DFT results

Calculations on half-Heusler LiAlSi (pressurized to 10 GPa) with r²SCAN yield an a of 5.683 Å, a D_calc of 2.244 g/cm3, an average nearest-neighbour interatomic distance of 2.461 Å, a shortest bond length from Si to its first coordination sphere of 2.461 Å, a maximum first-shell Si–neighbour separation r_max of 2.461 Å and a relative volume change of -11.09 %. Experiment gives LiAlSi (F-43m) at ambient pressure a = 5.93 Å (experimental value quoted from Pearson's Handbook). Calculations on InGa7As8 (space group P1) with GGA-PBEsol yield an a of 4.027 Å, a cell parameter along the b axis of 7.766 Å and a unit-cell parameter c of 12.54 Å. Calculations on ordered Hf₀.₂₅Zr₀.₇₅N (space group P-6m2) with GGA-PBEsol yield an a of 3.155 Å, a unit-cell parameter c of 10.85 Å, a D_calc of 9.022 g/cm3 and an average nearest-neighbour interatomic distance of 2.267 Å. Calculations on Ag2 Ba1 S2 (space group P-3m1) with GGA-PBEsol yield an a of 4.312 Å, a unit-cell parameter c of 7.143 Å, a D_calc of 6.024 g/cm3 and an average nearest-neighbour interatomic distance of 2.714 Å. In experiments on it, a = 4.386, c = 7.194 Å (diffraction). With r2SCAN+D3(BJ), we obtain for ordered W₀.₅Mo₀.₅PI (space group Pmc2₁) ((010) in-plane biaxial strain of -4.5%) an a of 3.279 Å, a cell parameter along the b axis of 12.91 Å, a unit-cell parameter c of 5.903 Å, a D_calc of 7.913 g/cm3, an average nearest-neighbour interatomic distance of 2.520 Å and a shortest bond length from P to its first coordination sphere of 2.400 Å. With r2SCAN+D3(BJ), we obtain for Cd1 Mo1 O6 Te1 (space group P-42₁m) an a of 5.266 Å, a unit-cell parameter c of 9.011 Å, a D_calc of 5.741 g/cm3, an average nearest-neighbour interatomic distance of 1.864 Å and a mean interlayer distance of 9.011 Å. Experimentally, it has a = 5.284, c = 9.059 Å (powder X-ray diffraction) and a density of 5.682 g/cm³ (tetragonal, X-ray density). Calculations on BN (boron nitride) (space group P-6m2) (pressurized to 6 GPa) with rev-vdW-DF2 yield an a of 2.500 Å, a unit-cell parameter c of 5.904 Å, a D_calc of 2.579 g/cm3, an average nearest-neighbour interatomic distance of 1.443 Å, a shortest bond length from N to its first coordination sphere of 1.443 Å and a maximum first-shell N–neighbour separation r_max of 1.443 Å. In the lab, BN (zincblende, F-43m) at ambient pressure shows a density of 3.45 g/cm³ (experimental, not X-ray). In the lab, BN (α, hexagonal, P-6m2) at ambient pressure shows a = 2.504, c = 6.661 Å. With GGA-PBEsol, we obtain for As1 B2 Sb1 (space group R3m) (+1.5% uniaxial deformation along [0001]) an a of 3.534 Å, a unit-cell parameter c of 17.63 Å, a D_calc of 5.703 g/cm3, an average nearest-neighbour interatomic distance of 2.124 Å, a shortest bond length from B to its first coordination sphere of 2.071 Å and a maximum first-shell B–neighbour separation r_max of 2.298 Å.